| Element | Atomic electron affinity (eV) |
|---|---|
| thorium | 0.61 |
| zirconium | 0.43 |
| carbon | 1.26 |
| chlorine | 3.61 |
| selenium | 2.02 |
| cobalt | 0.66 |